Simulation summary

Formula, Symmetry, Case, Method, Remark, Result, experimental value
MgNiO2(110), "P4/mmm, No. 123", -, r2SCAN+U, -, E_surf 1.12 J m⁻², -
Mg14SiBi, "Amm2, No. 38", -, r2SCAN meta-GGA, -, orbital-resolved DOS at E_F for Si 3p (eV⁻¹ per Si atom) 0.39; orbital-resolved DOS at E_F for Bi 6s (eV⁻¹ per Bi atom) 0.016; orbital-resolved DOS at E_F for Bi 6p (eV⁻¹ per Bi atom) 0.24, -
Ag2In2TeS3, "C2, No. 5", -, MACE-MPA-0 (machine-learned potential), without LO-TO splitting, highest optical phonon frequency at Γ 286 1/cm, -
ordered Hf0.5Ti0.5O2, "I4_1md, No. 109", hole transport, r2SCAN+SOC, -, Seebeck coefficient α for a doping density of 1e+18/cm³ at 900 K 731 μV K⁻¹; Seebeck coefficient α for a doping density of 1e+19/cm³ at 900 K 533 μV K⁻¹; Seebeck coefficient α for a doping density of 1e+20/cm³ at 900 K 336 μV K⁻¹; Seebeck coefficient α for a doping density of 1e+21/cm³ at 900 K 158 μV K⁻¹, -
Ba4PdAu3, "Pmm2, No. 25", -, r2SCAN meta-GGA, -, bulk modulus B_0 33 GPa, -
Rb3InP2, "Ibam, No. 72", -, MACE-MPA-0 (machine-learned potential), without LO-TO splitting, highest optical phonon frequency at Γ 253 1/cm, -
tetragonal NaNbO3, P4/mbm, -, r2SCAN meta-GGA, -, magnitude of the Nb quadrupole coupling constant 2.74 MHz; highest ν_NQR(Nb) 0.457 MHz, "NaNbO3 (Pmc21): quadrupole coupling = 20.3 MHz (for Nb, for ⁹³Nb, by nuclear magnetic resonance)"
potassium aurate(III), "Pmmm, No. 47", T/K = 300, r2SCAN meta-GGA, -, 50% quantile of the κ_L-weighted phonon frequency distribution 96 1/cm; 90% quantile of the κ_L-weighted phonon frequency distribution 241 1/cm, -
lead tetraborate, "Pmn2_1, No. 31", -, r2SCAN meta-GGA, -, C44 116 GPa; C55 134 GPa; C66 129 GPa, -
Cd2SiO4, Fddd, electrons, r2SCAN+SOC, -, peak relaxation-time-normalized power factor at 300 K 2.3 ×10¹⁰ W/(m K² s); peak relaxation-time-normalized power factor at 600 K 6.5 ×10¹⁰ W/(m K² s); peak relaxation-time-normalized power factor at 900 K 12 ×10¹⁰ W/(m K² s), -
Ti4CN, "P2_1/c, No. 14", -, r2SCAN meta-GGA, -, phonon energy at which the cumulative resistivity at 77 K reaches 50% of its total 26 meV, -
RhSi3P2, "P1, No. 1", -, r2SCAN meta-GGA, without LO-TO splitting, highest optical phonon frequency at Γ 529 1/cm, -